When Li (bcc, Im-3m) is measured, the bulk modulus is 11.402 GPa (298 K, annealed). We ran PBE on hcp Li and found that its K0 is 14 GPa. When L12 PtAu3 is calculated with PBEsol, the K0 is 199 GPa. We ran r2SCAN on IrPt3Zn4 (I4/mmm, no. 139) and found that its K0 is 206 GPa. We ran SevenNet-l3i5 (machine-learned potential) on Hf2TiC2N (P-3m1) and found that its K0 is 236 GPa. When ZnSiN2 (R3m, no. 160) is calculated with PBE+D3(BJ), the K0 is 178 GPa. We ran PET-OMAD-S (machine-learned potential) on ordered In0.5Al0.5P (P3m1, no. 156) and found that its K0 is 73 GPa. In experiments on MoP (WC-type hexagonal, P-6m2), the bulk modulus is 213 GPa (powder, 300 K, high-pressure synchrotron XRD). When MoP (P-6m2, no. 187) (under an applied pressure of 6 GPa) is calculated with PET-OMAD-S (machine-learned potential), the K0 is 247 GPa. We ran r2SCAN on Pd3Pb2Se2 (R-3m, no. 166) and found that its K0 is 64 GPa. We ran PBEsol on B3NP2 (Imm2, no. 44) and found that its K0 is 207 GPa. We ran PBEsol on RbYS2 (R-3m, no. 166) ((0001) biaxial strain, ε = -1%) and found that its K0 is 49 GPa. When Sc2RhIn8 (P4/mmm) is calculated with r2SCAN, the K0 is 75 GPa. When Al4N3P (P3m1, no. 156) is calculated with PET-MAD-S 1.6 (machine-learned potential), the K0 is 153 GPa.